Simulation summary

1. hexagonal LaPd2Ga3 (P6/mmm): DFT-PBEsol net magnetic moment μ 0.00 Bohr magnetons per atom
2. CeRh2Sn2 (P4/nmm): DFT (r2SCAN) net magnetic moment μ 0.00 Bohr magnetons per atom
3. orthorhombic MnNiAl2 (Pmma): DFT (r2SCAN) (remark: the magnetic order is undecided) net magnetic moment μ 0.00 Bohr magnetons per atom; vs experiment: Ni0.5Mn0.5Al (alloy, Pm-3m): saturation moment per atom 0.385 μB (4 K, vibrating sample magnetometry)
4. CaCdGe (P-62m): DFT (r2SCAN) net magnetic moment μ 0.00 Bohr magnetons per atom
5. V9O17 (P1): r2SCAN+U net magnetic moment μ 0.42 Bohr magnetons per atom
6. Gd2Cu2In (P4/mbm): hybrid DFT (HSE06) net magnetic moment μ 3.07 Bohr magnetons per atom
7. orthorhombic Ti6Fe5Ge (Immm): DFT (r2SCAN) net magnetic moment μ 0.22 Bohr magnetons per atom
8. hexagonal GdRu3B2 (P6/mmm): DFT (r2SCAN) net magnetic moment μ 1.08 Bohr magnetons per atom
9. monoclinic CsTl2NpCl6 (P2_1/c): r2SCAN+U net magnetic moment μ 0.40 Bohr magnetons per atom
10. monoclinic Cd3Y4Fe2 (P2/m): hybrid DFT (HSE06) (remark: doubtful: it relaxed to a cell whose proportions differ from the given one's by over 8%) net magnetic moment μ 0.45 Bohr magnetons per atom
11. Sr2CuSi3 (Fmmm): DFT (r2SCAN) net magnetic moment μ 0.00 Bohr magnetons per atom
12. trigonal MoFeGaC (P-3m1): DFT (r2SCAN) net magnetic moment μ 0.00 Bohr magnetons per atom